DFT results

Formula	Symmetry	Case	measured	Functional	Result
LiYSe2	R-3m, #166	-	-	GW (G0W0@PBE)	calculated band gap 2.52 eV
CsCl-type nickel monoaluminide	-	-	volume = 11.96 Å³/atom (diffraction)	PBEsol	volume 11.7 Å³ per atom
YTlSe2	R-3m, #166	-	-	GW (G0W0@PBEsol)	calculated smallest direct gap 2.619 eV
Li6Al5H5	R-3m, #166	-	-	r2SCAN+rVV10	volume 11.1 Å³ per atom
CaTl3	Pm-3m, #221	-	-	PBEsol	density of states within about 0.2 eV of the Fermi level 0.543 states/eV per atom; mean Fermi velocity 8.987 10⁵ m/s; shear modulus (Hill average) 16.15 GPa; Young's modulus (Hill average) 42.74 GPa; elastic constant C11 54.37 GPa; elastic constant C12 33.22 GPa
cubic Laves phase SrRh2	-	-	Debye temperature = 237 K (calorimetric, T³ term of the low-temperature heat capacity)	PET-OMAD-S (machine-learned potential)	longitudinal speed of sound in a polycrystal 4.566 km/s; transverse speed of sound in a polycrystal 2.229 km/s; elastic Debye temperature 282.4 K
Y2Mg7S10	Cm, #8	-	-	HSE06	net magnetic moment 0.00 μB per atom
SrCuSbOS2	P21/m, #11	-	-	HSE06	calculated band gap 2.29 eV
Cs2Sr2W3O12	P213	-	-	r2SCAN	calculated least direct gap 5.17 eV
LiGa2Sn	Fm-3m, #225	-	-	PBEsol	lowest optical phonon at the zone centre (negative if imaginary) 94.75 cm⁻¹
rock-salt LiCl	Fm-3m	at 2 GPa	LiCl (Fm-3m) at ambient pressure: band gap = 9.4 eV	HSE03	calculated smallest direct gap 8.014 eV
AcTeI	P4/nmm, #129	-	-	r2SCAN+rVV10	density 7.24 g/cm³; energy above competing phases 106 meV/atom; cohesive energy 4.38 eV/atom
Cr5B3	I4/mcm, #140	-	-	r2SCAN	net magnetic moment 0.00 μB per atom
Na2MnRhP2	P4/nmm, #129	-	-	r2SCAN	calculated band gap 0.00 eV
CuSn3S6	P-3m1, #164	-	-	r2SCAN	formation energy -0.42 eV per atom
Lu2CI2	R-3m, #166	-	-	r2SCAN+D4	exfoliation energy 12.5 meV/Å²
NaSrPtH3	P63/mmc, #194	-	-	HSE06	calculated least direct gap 1.82 eV; density 5.69 g/cm³; energy above competing phases 52 meV/atom
zinc oxide	Pnma, #62	-	ZnO (P63mc): density = 5.61 g/cm³ (theoretical density), cohesive energy = 173.8 kcal/mol	PBE	density 4.79 g/cm³; energy above competing phases 69 meV/atom; cohesive energy 3.47 eV/atom
Cr3Sb2AsO12	Cmmm, #65	-	-	r2SCAN+U	largest atomic moment 2.42 μB; magnetisation 0.00 T; lead of parallel spins over the best other order -12 meV per magnetic atom
sulvanite-type copper tantalum telluride	-	-	-	r2SCAN	formation energy -0.33 eV per atom
Heusler Cu2ZrAl	-	compare: elements	-	LDA	volume in LDA 14.27 Å³ per atom; formation energy in LDA -0.384 eV per atom
SrPd3Be2	P6/mmm	at: L	-	r2SCAN, harmonic	lowest optical phonon at Γ (negative if imaginary) by r2SCAN 87 cm⁻¹; highest phonon at Γ without the LO shift by r2SCAN 510 cm⁻¹; lowest phonon among the waves that double the cell (negative if imaginary) by r2SCAN 38 cm⁻¹; most imaginary phonon (negative, or 0 if there is none) by r2SCAN 0 cm⁻¹; top of the phonon spectrum by r2SCAN 538 cm⁻¹; mean phonon frequency by r2SCAN 211 cm⁻¹
Ba3Al2C12	P-6m2, #187	-	-	r2SCAN+rVV10	net magnetic moment 0.00 μB per atom
ordered Sn0.125Si0.875	P3m1, #156	-	-	PET-OMAD-S (machine-learned potential)	volume 21.6 Å³ per atom